AlHo3N (Pm-3m) / r2SCAN meta-GGA / formation energy: -1.10 eV per atom
Rb2AgNbS4 (Fddd) / HSEsol / formation energy: -1.13 eV per atom
Hg3CdS3Te (R3m) / r2SCAN meta-GGA / formation energy: -0.35 eV per atom
VCuMgO4 (Cmcm) / RPA@r2SCAN / formation energy: -2.20 eV per atom
WHfC2 (P63/mmc) / r2SCAN meta-GGA / formation energy: -0.61 eV per atom
SnFe4C2Se (P-6m2) / rMS-RPBEl / formation energy: 0.27 eV per atom
SnSrAu2Cl6 (R-3) / rev-vdW-DF2 / formation energy: -1.10 eV per atom
PbCdRb2 (Cmcm) / PBEsol+D3 (remark: doubtful: it includes the strain energy of another functional's geometry) / formation energy: -0.14 eV per atom
gamma-InSe (R3m) / HSE06 hybrid DFT / formation energy: -0.65 eV per atom [experimental value: formation enthalpy -118 kJ/mol (at 298 K)]
TaZr3N2 (P4/nmm) / r2SCAN meta-GGA / formation energy: -1.29 eV per atom
WBa16Te7O40 (P-1) / r2SCANh / formation energy: -2.33 eV per atom
Ti2CrS6 (C2/m) / r2SCAN+rVV10 / formation energy: -1.25 eV per atom
Ir4GeSi (P4/mmm) / r2SCAN meta-GGA / formation energy: -0.28 eV per atom
Ru2WTa3 (Imma) / r2SCAN meta-GGA / formation energy: -0.35 eV per atom
AlTlZnSe3Te (P1) / r2SCAN+rVV10 / formation energy: -0.60 eV per atom
Mg2TaN3 (C2/c) / LDA+SOC (remark: doubtful: it includes the strain energy of another functional's geometry) / formation energy: -1.40 eV per atom
AuAgNa2S2 (C2/m) / r2SCANh / formation energy: -0.76 eV per atom
BiB3O6 (Pca21) / r2SCAN meta-GGA / formation energy: -2.31 eV per atom
TaSiC2 (P3m1) / DFT (PBEsol) / formation energy: 0.07 eV per atom
AlPt2Y (Fm-3m) / r2SCAN meta-GGA / formation energy: -1.04 eV per atom
CaK2Te2 (Ibam) / r2SCAN+rVV10 / formation energy: -1.41 eV per atom
ReMoTa2 (Fm-3m) / MACE-MPA-0 (machine-learned potential) / formation energy: -0.35 eV per atom
GaTi4C2Sb (P-6m2) / r2SCAN meta-GGA / formation energy: -0.79 eV per atom
TaCo2Te6 (C2/m) / r2SCAN+rVV10 / formation energy: -0.23 eV per atom